Ba3NiO5 (I4/mcm, no. 140)
functional: DFT (r2SCAN)
bulk modulus B0: 78 GPa

AsBIn3P3 (Amm2, no. 38)
functional: DFT-PBEsol
bulk modulus B0: 73 GPa

Pb2Sn3HgS6 (Cm)
functional: DFT-PBEsol
bulk modulus B0: 40 GPa

CdPb2SnS4 (C2/m), on the lattice of MgPb2SnS4
functional: DFT (r2SCAN)
bulk modulus B0: 67 GPa

Ir3Rh3Ta2 (Pmmm, no. 47)
functional: DFT (r2SCAN)
bulk modulus B0: 318 GPa

AsCr2Te6 (P-31m, no. 162)
functional: r2SCAN+rVV10
bulk modulus B0: 49 GPa

cerium vanadate (I41/amd, no. 141)
functional: revPBE+D3
bulk modulus B0: 105 GPa
experimental value: bulk modulus = 125 GPa (zircon, powder, 300 K, high-pressure synchrotron XRD)

Pd5SbZn (P4/mmm, no. 123)
functional: DFT (r2SCAN)
bulk modulus B0: 152 GPa

Al5P2As2Sb (I-4m2)
functional: PET-OMat-S (machine-learned potential)
bulk modulus B0: 68 GPa

Ga4Li11Rh (P-43m, no. 215)
functional: DFT (r2SCAN)
bulk modulus B0: 33 GPa

Ba4Nb25O40 (P2/m)
functional: DFT (r2SCAN)
bulk modulus B0: 186 GPa

Na2ZnGa3F12 (P-1)
functional: DFT (r2SCAN)
bulk modulus B0: 63 GPa

NaSi3BO8 (P-1)
functional: PBEsol, Reuss's bound at 300 K, on the crystal relaxed again in that
bulk modulus B0: 60 GPa
experimental value: bulk modulus = 68.7 GPa (triclinic feldspar, B ordered in T1o, high-pressure powder X-ray diffraction)

Ga4Sb2SnTe (I-4, no. 82)
functional: DFT (r2SCAN)
bulk modulus B0: 49 GPa

YRuGa5 (P4/mmm)
functional: DFT (r2SCAN)
bulk modulus B0: 97 GPa

HfNbSn (I4/mmm)
functional: DFT (r2SCAN)
bulk modulus B0: 135 GPa